Q: What does DFT-LDA give for HfAg2In in Fm-3m, #225?
A: The lowest optical phonon at the zone centre (negative if imaginary) is 115.0 cm⁻¹.

Q: What does GGA-PBEsol give for Cu3Au-type NbIr3?
A: The lowest optical phonon at the zone centre (negative if imaginary) is 139.6 cm⁻¹, the electron-phonon coupling constant λ is 0.216 and the electrons' mean free path at 300 K is 19.13 nm.

Task: estimate the r²SCAN result for WMo(PO4)2 in Cm, #8.
Answer: largest atomic moment 1.13 μB

Q: What does r²SCAN give for CdIn2 in Fm-3m, #225?
A: The calculated band gap is 0.00 eV.

Q: What does r²SCAN give for Ra(N3)2 in C2/c?
A: The density is 4.00 g/cm³, the energy above competing phases is 59 meV/atom and the cohesive energy is 4.48 eV/atom.

Task: estimate the rev-vdW-DF2 result for KCu4Se3 in P4/mmm, #123.
Answer: magnetic moment 0.00 μB/atom

Task: estimate the an optimally tuned hybrid with spin-orbit coupling result for Rb2LiAlF6 in Fm-3m, #225.
Answer: calculated band gap 13.32 eV

Task: estimate the GGA-PBEsol result for α-Ta2C in P-3m1 (at 3 GPa) (remark: without LO-TO splitting).
Answer: highest zone-center phonon 675 cm-1

Task: estimate the MACE-MPA-0 (machine-learned potential) result for Be in P63/mmc, #194 (-1.2% strain applied along the [0001] axis).
Answer: volume 7.7 Å³/atom
Experiment gives unstrained Be (P63/mmc) a volume of 8.11 Å³/atom (diffraction).

Task: estimate the r2SCAN+D4 result for GePSeS2 in P21/c, #14.
Answer: static dielectric constant 12.7

Q: What does HSE give for LiAgGa2S4 in I-4?
A: The calculated least direct gap is 3.21 eV.

Q: What does GGA-PBEsol give for Zr2Ni in I4/mcm, #140 (+2.4% strain applied along the [100] axis)?
A: The resistivity at 300 K is 75.1 μΩ cm.